Calculated properties

Formula	Space group	measured	Functional	Volume [Å³/atom]
Cd2Pb2S3Te	R3m	-	GGA-PBEsol	31.8
strontium ferromolybdate	I4/m	Sr2FeMoO6 (I4/mmm): volume 12.28 Å³/atom (diffraction)	r2SCAN meta-GGA	12.2